1. CuAuSn8 in C222: r²SCAN cell parameter a 6.409 Å, lattice constant b 12.00 Å, unit cell dimension c 6.435 Å, density ρ 8.123 g/cm^3, mean nearest-neighbor separation 2.796 Å, min. Au–1NN distance 2.891 Å
2. Nb2VCuAu in I4mm: optB88-vdW density of states within about 0.4 eV of the Fermi energy 0.712 states/eV per atom
3. Ni3In2S2 in R-3m: r²SCAN+rVV10 signed spin polarisation of the current (majority +, minority −) 0.00 %, root-mean-square Fermi speed ⟨v_F²⟩^(1/2) 4.00 10⁵ m/s, lowest intraband plasma frequency over all polarization directions 2.44 eV, resistivity scaling figure of merit ρ0 × λ 19.3 10⁻¹⁶ Ω m², resistivity times electron mean free path along the axis where the product is smallest 15.9 10⁻¹⁶ Ω m², resistivity scaling figure of merit ρ0 × λ (worst axis) 34.0 10⁻¹⁶ Ω m²
4. C12H12Br2HgN2 in P-1: r²SCAN+rVV10 formation energy relative to the convex hull 192 meV/atom, cohesion energy 4.72 eV per atom, density ρ 2.75 g/cm^3, heat of formation with spin-orbit effects included -0.100 eV per atom
5. Ti3VC4 in Cmmm: r²SCAN F_vib(50 K) 82 meV/atom, F_vib(100 K) 82 meV/atom, F_vib(200 K) 77 meV/atom, F_vib(298 K) 67 meV/atom, F_vib(1000 K) -137 meV/atom
6. ScTi3As2 in I4mm: r²SCAN (remark: metallic, and in good metals electrons carry most of the heat) Pugh ratio (K/G) 1.66, longitudinal speed of sound 6.36 km/s, shear wave velocity 3.67 km/s, average sound speed v_avg 4.08 km/s, TD 473 K, minimum lattice contribution to the thermal conductivity 1.2 W/m·K
7. ScTaCo4 in F-43m: r²SCAN d(log moment)/d(log volume) 1.63, bulk modulus −V(∂P/∂V) 186 GPa
8. Y2Pd4Zn5 in Fmmm: r²SCAN reflectance at a wavelength of 450 nm 46 %, reflectance at a wavelength of 550 nm 53 %, reflectance at a wavelength of 633 nm 61 %, reflectance at a wavelength of 650 nm 62 %
9. Mg2SeTe in P3m1, -1.5% biaxial strain in the (0001) plane, other dimensions held: HSE computed energy band gap 2.65 eV
10. Ba2YScS5 in Cmc21, holes: r²SCAN+SOC Seebeck coefficient at 300 K and a carrier concentration of 1e+18 cm⁻³ 482 μV K⁻¹, Seebeck coefficient at 300 K and a carrier concentration of 1e+19 cm⁻³ 286 μV K⁻¹, Seebeck coefficient at 300 K and a carrier concentration of 1e+20 cm⁻³ 115 μV K⁻¹, Seebeck coefficient at 300 K and a carrier concentration of 1e+21 cm⁻³ 46 μV K⁻¹
11. Zn4PdO5 in P42/mmc: r²SCAN high-frequency dielectric constant ε∞ (r2SCAN) 5.00
12. NaMnScTe3 in Cmcm: r²SCAN+rVV10 formation energy -1.08 eV per atom
13. Mn6O7F5 in P1: r²SCAN+U average Bader charge of Mn 1.93 e, average Bader charge of O -1.11 e, average Bader charge of F -0.77 e
14. Sc3RuPd2Ga3 in P-62m: r²SCAN reflectance at a wavelength of 450 nm 48 %, reflectance at a wavelength of 550 nm 46 %, reflectance at a wavelength of 633 nm 45 %, reflectance at a wavelength of 650 nm 44 %
15. YN in P63/mmc: r²SCAN+SOC r2SCAN gap with SOC 1.11 eV [observed: YN (Fm-3m): band gap = 1.5 eV]
16. SrPbIn2Al2Te8 in P422: OFR2 atomic volume 33.7 Å3/atom
17. Mg2AgAu2 in C2/m: r²SCAN reflectance at a wavelength of 450 nm 63 %, reflectance at a wavelength of 550 nm 75 %, reflectance at a wavelength of 633 nm 75 %, reflectance at a wavelength of 650 nm 75 %
18. Zr3TlO in Cmcm: GGA-PBEsol square-wire resistivity ρ (w = 8 nm, T = 300 K) 40.1 μΩ-cm
19. BaIrSiO6 in P312: GGA-PBEsol magnetic moment 0.15 μB per atom
20. KFeCl3 in Pnma: r²SCAN+U mean K on-site force constant 29 N/m, mean Fe on-site force constant 94 N/m, mean Cl on-site force constant 62 N/m
21. Sr2Pd3ZnSi4 in P-4m2: r²SCAN shear elastic modulus 43.8 GPa, E-modulus 114 GPa, Poisson's ratio 0.31, density ρ 6.02 g/cm^3, bulk modulus −V(∂P/∂V) 97.8 GPa, universal elastic anisotropy index 0.47
22. W2P3 in P-6m2: MACE-MPA-0 (machine-learned potential) atomic volume 15.5 Å3/atom
23. HfTi2NbN4 in P2/m: r²SCAN mean Bader atomic volume of hafnium 10.4 Å^3, mean Bader atomic volume of titanium 7.9 Å^3, mean Bader atomic volume of niobium 11.4 Å^3, mean Bader atomic volume of nitrogen 11.3 Å^3
24. SnTe in Pnma: HSE computed energy band gap 0.27 eV [observed: SnTe (Fm-3m): band gap = 0.2 eV]